Computed values

Q: What does PBEsol, harmonic, at constant volume give for Ni7SbAs2 in I4/mmm (element: Sb)?
A: The harmonic heat capacity at 298 K by PBEsol is 233 J/(mol K).

Task: estimate the PBEsol+DMFT result for K2NiF4-type MoSr2O4 (under +1.2% shear between [110] and [001]).
Answer: electronic heat capacity coefficient γ 11.977 mJ/(mol K²)
When MoSr2O4 (I4/mmm) is measured, the Sommerfeld coefficient is 11.97 mJ/(mol K²) (below 10 K, by heat-pulse calorimetry, on a polycrystal).

Task: estimate the DFT-r2SCAN result for VRh2Si in I4/mmm, No. 139.
Answer: energy above hull 32 meV/atom, cohesive energy 5.74 eV/atom, states at Fermi level 0.61 per eV per atom, unenhanced Sommerfeld coefficient 5.80 mJ/(mol K²) and density 9.02 g/cm³

Q: What does PBEsol+DMFT give for Cu3FeTa4 in P4/mmm, No. 123?
A: The electronic heat capacity coefficient γ is 22.864 mJ/(mol K²).

Q: What does PBEsol+DMFT give for Zn2Co3Nb2 in R-3m, No. 166?
A: The electronic heat capacity coefficient γ is 21.364 mJ/(mol K²).

Q: What does DFT-r2SCAN give for AmNaBO3 in C2/m, No. 12?
A: The energy above hull is 34 meV/atom, the cohesive energy is 5.59 eV/atom, the states at Fermi level is 0.06 per eV per atom, the unenhanced Sommerfeld coefficient is 0.90 mJ/(mol K²), the density is 7.34 g/cm³ and the formation energy with spin-orbit coupling is -2.543 eV/atom.

Q: What does a learned potential, quasi-harmonic to first order, at constant pressure, without any electrons' part, on a structure that the potential relaxed and DFT didn't give for CuCo4Sc3 in Im-3m, No. 229?
A: The heat capacity at constant pressure at 300 K by a learned potential is 188.8 J/(mol K).

Q: What does DFT-r2SCAN give for AlAg2Sc3 in P4/mmm, No. 123?
A: The energy above hull is 0.0 meV/atom, the cohesive energy is 3.91 eV/atom, the states at Fermi level is 0.53 per eV per atom, the unenhanced Sommerfeld coefficient is 7.50 mJ/(mol K²) and the density is 5.29 g/cm³.

Q: What does DFT-r2SCAN give for VHfCAs in P6_3mc, No. 186?
A: The energy above hull is 59 meV/atom, the cohesive energy is 6.20 eV/atom, the states at Fermi level is 0.18 per eV per atom, the unenhanced Sommerfeld coefficient is 1.68 mJ/(mol K²), the density is 9.58 g/cm³ and the formation energy with spin-orbit coupling is -0.826 eV/atom.

Task: estimate the PBEsol+DMFT result for NbTiSc2Ge2 in P-4m2, No. 115.
Answer: electronic heat capacity coefficient γ 14.616 mJ/(mol K²)

Q: What does DFT-r2SCAN give for AlAuEu in Pnma, No. 62?
A: The energy above hull is 0.0 meV/atom, the cohesive energy is 3.80 eV/atom, the states at Fermi level is 0.57 per eV per atom, the unenhanced Sommerfeld coefficient is 4.02 mJ/(mol K²), the density is 9.31 g/cm³ and the formation energy with spin-orbit coupling is -0.770 eV/atom.

Task: estimate the PBEsol+DMFT result for TiHfSe2Te2 in Pm, No. 6.
Answer: electronic heat capacity coefficient γ 4.308 mJ/(mol K²)

Task: estimate the r²SCAN+DMFT at 600 K with a fixed double counting result for HfCoGe2 in P4/nmm.
Answer: magnetic ions' share of the states at the poorer edge of the gap by DMFT, taken as 0 if there is no gap or a wide band sets it 0.00 % and electronic heat capacity coefficient by DMFT 6.60 mJ/(mol K²)

Q: What does PBEsol+DMFT give for CoCN2 in P63/mmc (-3% biaxial strain in the (0001) plane, other dimensions held)?
A: The electronic heat capacity coefficient γ is 4.332 mJ/(mol K²).

Task: estimate the DFT-r2SCAN result for herderite (CaBePO4F).
Answer: isochoric heat capacity (50 K) 12.8 J/(mol K), isochoric heat capacity (100 K) 47.2 J/(mol K), isochoric heat capacity (200 K) 96.0 J/(mol K), isochoric heat capacity (298 K) 127.2 J/(mol K), isochoric heat capacity (600 K) 172.0 J/(mol K) and isochoric heat capacity (1000 K) 188.0 J/(mol K)

Task: estimate the PBEsol+DMFT result for Al4Co5 in I4/mmm, No. 139 (-4.5% biaxial strain parallel to (001)).
Answer: electronic heat capacity coefficient γ 47.682 mJ/(mol K²)